Calculated properties

| Compound | Symmetry | System | Method | Result | measured |
|---|---|---|---|---|---|
| barium silver gold oxide Ba₂AgAuO₄ | C2/m | - | rev-vdW-DF2 | theoretical lowest direct bandgap 0.812 eV | - |
| AlBP₂ | Pmn2₁ | +2.4% uniaxial strain along [001] | TASK | theoretical lowest direct bandgap 1.310 eV | - |
| ordered Ga₁.₅Al₁.₅BP₄ | R3m | - | DFT (r2SCAN) | theoretical lowest direct bandgap 0.965 eV | - |
| ordered Mg₀.₅Hg₀.₂₅Zn₀.₂₅Te | Pmm2 | on the lattice of Cd2HgZnTe4 | hybrid DFT (HSE06) | theoretical lowest direct bandgap 1.720 eV | - |
| SrSnS2 | R-3m | - | hybrid DFT (HSE06) | theoretical lowest direct bandgap 1.850 eV; orientationally averaged effective hole mass (harmonic average) 0.340 m₀ | - |
| InBN2 | P-4m2 | at 3 GPa | r2SCAN+SOC | theoretical lowest direct bandgap 1.167 eV | - |
| ordered In₀.₇₅Al₀.₂₅As₀.₅Sb₀.₅ | P4̄m2 | - | B3PW91 | theoretical lowest direct bandgap 0.775 eV | - |
| ordered In₀.₇₅Ga₀.₂₅As | Amm2 | - | hybrid DFT (HSE06) | theoretical lowest direct bandgap 0.437 eV | In0.75Ga0.25As (alloy, F-43m): band gap 0.57 eV (12 K, band-to-band photoluminescence peak) |
| Ba₃SiSe | Imma | - | PBE0 | theoretical lowest direct bandgap 1.273 eV | - |
| Sr₂ZnAsSb | Cmc2₁ | - | N12-SX | theoretical lowest direct bandgap 1.387 eV | - |
| strontium indium phosphide Sr₃In₂P₄ | Pnnm | - | TASK | theoretical lowest direct bandgap 1.589 eV | - |
| In₂GaP₂As | Cm | - | DFT-PBEsol | theoretical lowest direct bandgap 0.375 eV | - |
| indium aluminum nitride In₂AlN₃ | P3m1 | -0.5% uniaxial strain along [0001] | DFT (r2SCAN) | theoretical lowest direct bandgap 0.723 eV | - |
| C9H9NO2 | P-1 | -2.4% biaxial strain in the (001) plane | DD-RSH-CAM | theoretical lowest direct bandgap 5.577 eV | - |
| Ga3NPAs | Imm2 | - | hybrid DFT (HSE06) | theoretical lowest direct bandgap 0.625 eV | - |
| NaGaSbH | P6₃mc | - | DFT-PBEsol | theoretical lowest direct bandgap 0.987 eV | - |